| Crystal | Symmetry | System | Functional | Result | observed |
|---|---|---|---|---|---|
| delafossite CuGaO2 | R-3m | - | DFT-r2SCAN | lattice constant a 2.974 Å; lattice constant c 17.20 Å; density 6.252 g/cm³; mean distance to the nearest neighbour 1.890 Å; mean distance from Ga to its 6 nearest neighbours 1.992 Å | a = 2.98, c = 17.1 Å (delafossite), density 6.034 g/cm³ (X-ray) |
| Al-doped 4H-SiC (N_Al = 10^20 cm⁻³, T_growth = 2175 °C, anion share = 1) | - | - | r2SCAN | log10 of the holes per cm³ 19.40; log10 of the compensating charge per cm³ 15.14; supersaturation -0.661 eV | - |
| HfSiC2 | P-4m2 | uniaxial strain ε = -3% along [100] | DFT (LDA) | volume 12.5 Å³ per atom | - |
| alpha-NiS | P63/mmc | +1.2% (0001) biaxial strain | PET-OMat-S (machine-learned potential) | lowest optical phonon at the zone centre (negative if imaginary) 90.23 cm⁻¹ | - |
| InTiCl3 | Pnma | - | r2SCAN+rVV10 | largest atomic moment 1.34 μB; magnetisation 0.00 T; lead of parallel spins over the best other order -99 meV per magnetic atom | - |
| Na2ZnSiS4 | C2 | - | DFT-r2SCAN | density 2.57 g/cm³; energy above competing phases 50 meV/atom; cohesive energy 3.60 eV/atom | - |
| Cs2KGeF7 | P4/mbm | - | DFT-r2SCAN | formation energy -2.95 eV per atom | - |
| SiGe7 | Pmm2 | +1% (001) biaxial strain | GFN1-xTB (tight binding) | energy relative to the unstrained cell 1.711 meV/atom; mean in-plane stress, positive in tension 1.204 GPa | - |
| TaBe2 | Fd-3m | - | DFT-PBEsol | formation energy -0.19 eV per atom | - |
| tetragonal Fe2B | I4/mcm | - | DFT-PBEsol | density of states within about 0.2 eV of the Fermi level 0.775 states/eV per atom; spin polarisation near the Fermi level -16.66 %; largest spin moment on one atom 1.772 μB | ordered moment 1.9 μB (tetragonal CuAl2-type, for Fe) |
| SrZnP2 | I-4m2 | - | r2SCAN+rVV10 | density 4.26 g/cm³; energy above competing phases 150 meV/atom; cohesive energy 3.42 eV/atom; states at Fermi level 0.09 per eV per atom | - |
| silver subfluoride (Ag2F) | P-3m1 | -1% uniaxial strain along [1-100] | RPBE | density of states within about 0.2 eV of the Fermi level 0.130 states/eV per atom; Drude plasma energy (mean over directions) 4.408 eV; resistivity times mean free path, ρλ (mean over directions) 25.01 10⁻¹⁶ Ω m²; energy relative to the unstrained cell 0.185 meV/atom; uniaxial stress, positive in tension -0.397 GPa | - |
| stishovite (SiO2) | - | - | DFT-HSE06 | calculated band gap 7.73 eV | optical gap 8.75 eV (single crystal, 290 K, optical absorption threshold) |
| HfNI | Pmmn | - | derived from perturbation theory for the dielectric response (r2SCAN) | birefringence within the layers 0.289 | - |
| C2HN3 | Cmc21 | - | DFT-r2SCAN | formation energy 0.25 eV per atom | - |
| LaLuAl2O6 | Cm | without spin polarization | DFT-r2SCAN | formation energy -3.56 eV per atom | - |